Simulation summary

With PET-MAD-S 1.6 (machine-learned potential), we obtain for Ba2AgAuSb2 in Pc a mean atomic volume of 31.8 A^3/atom.
With r2SCAN meta-GGA, we obtain for CdMg₂N₂ in I4/mmm a mean atomic volume of 12.9 A^3/atom.
Calculations on CMo₃P₂ in R32 with OFR2 yield a mean atomic volume of 13.0 A^3/atom.
Calculations on hexagonal CW in P6̄m2 (under biaxial strain of -1.5% in the (112̄0) plane) with HSE06 hybrid DFT yield a mean atomic volume of 10.1 A^3/atom. In experiments on unstrained CW (P-6m2), the volume is 10.38 Å³/atom (300 K, diffraction).
Calculations on C₁₄H₃₂CaN₁₀O₁₆ in P1̄ with r2SCAN+rVV10 yield a mean atomic volume of 8.8 A^3/atom.
Calculations on Co₂GaY₅ in I4/mcm with r2SCAN meta-GGA yield a mean atomic volume of 24.1 A^3/atom.
Calculations on Sb₂SiV₄ in I4/mcm with r2SCAN meta-GGA yield a mean atomic volume of 16.9 A^3/atom.
Calculations on NiSbS in P213 with r2SCAN meta-GGA yield a mean atomic volume of 17.4 A^3/atom. As measured, NiSbS (P213) has a volume of 17.41 Å³/atom (diffraction).
With PET-OMAD-S (machine-learned potential), we obtain for InN₂Zr₃ in P6₃/mmc (P = 4 GPa) a mean atomic volume of 14.9 A^3/atom.
Calculations on F₈SiSr₂ in C2/m with r2SCAN+D4 yield a mean atomic volume of 14.0 A^3/atom.
Calculations on Fe₄Ru₂Sb₃Sc₂Zr in I4/mmm with DFT (PBEsol) yield a mean atomic volume of 14.8 A^3/atom.
With r2SCAN+rVV10, we obtain for Br₃HgLi in Cmc2₁ a mean atomic volume of 27.3 A^3/atom.
With MACE-MPA-0+D3(BJ) (machine-learned potential), we obtain for ordered Ga₂Se₂.₅S₀.₅ in Cm a mean atomic volume of 22.7 A^3/atom.
With r2SCAN+U, we obtain for NaO₈S₂V in R3̄ a mean atomic volume of 11.9 A^3/atom. Experimentally, NaO8S2V (C2/m) has a volume of 12.30 Å³/atom (293 K, diffraction).
With SevenNet-0+D3(BJ) (machine-learned potential), we obtain for AgGaSe₂ in P4̄m2 a mean atomic volume of 24.6 A^3/atom. In experiments on AgGaSe2 (I-42d), the volume is 24.42 Å³/atom (diffraction).
Calculations on La2NiAl4Ge2 in I4/mmm (+1.2% biaxial strain in the (100) plane) with PET-OMat-S (machine-learned potential) yield a mean atomic volume of 20.8 A^3/atom.
Calculations on AgMo₆Ru in Pm3̄ with PET-OMat-S (machine-learned potential) yield a mean atomic volume of 15.7 A^3/atom.
With r2SCAN+rVV10, we obtain for Cs₂Pb₃S₄ in C2/c a mean atomic volume of 33.2 A^3/atom.
Calculations on AgSe₅Sn₄ in I4/m with r2SCAN+rVV10 yield a mean atomic volume of 25.1 A^3/atom.
Calculations on Cd₄Se₂SnTe₃ in Imm2 with DFT (PBEsol) yield a mean atomic volume of 25.8 A^3/atom.
Calculations on B₃CsF₂H₂O₅ in P2₁/c with r2SCAN meta-GGA yield a mean atomic volume of 13.0 A^3/atom. When it is measured, the volume is 13.08 Å³/atom (300 K, diffraction).
Calculations on AlLa₅ in C2/m with r2SCAN meta-GGA yield a mean atomic volume of 35.0 A^3/atom.
With DFT (PBEsol), we obtain for YCuGeS3 in P21/m a mean atomic volume of 20.0 A^3/atom.
Calculations on As₃WY in P2₁/m (under biaxial strain of -1% in the (001) plane) with MACE-MPA-0 (machine-learned potential) yield a mean atomic volume of 29.9 A^3/atom.
Calculations on AuInSe₂ in R3̄m with rev-vdW-DF2 yield a mean atomic volume of 28.5 A^3/atom.
Calculations on KLi₂P in R3m with r2SCAN meta-GGA yield a mean atomic volume of 23.5 A^3/atom.
Calculations on AgBr₂ClCs₄ in P2/m with r2SCAN+rVV10 yield a mean atomic volume of 46.6 A^3/atom.
Calculations on MoO₆Zr₂ in P1̄ with r2SCAN+U yield a mean atomic volume of 11.4 A^3/atom.
With r2SCAN meta-GGA, we obtain for AgHgO₄V in Pnma a mean atomic volume of 14.2 A^3/atom. When AgHgO4V (C2) is measured, the volume is 14.04 Å³/atom (293 K, diffraction).
With r2SCAN+U+rVV10, we obtain for Ra2MnBr6 in P21/c a mean atomic volume of 33.6 A^3/atom.
Calculations on ordered GaP₀.₆Sb₀.₄ in R3m (under biaxial strain of +2% in the (112̄0) plane) with HSE06 hybrid DFT yield a mean atomic volume of 24.4 A^3/atom.
With r2SCAN meta-GGA, we obtain for Au₄Ca₃In₂Zn₂ in P3̄m1 a mean atomic volume of 22.9 A^3/atom.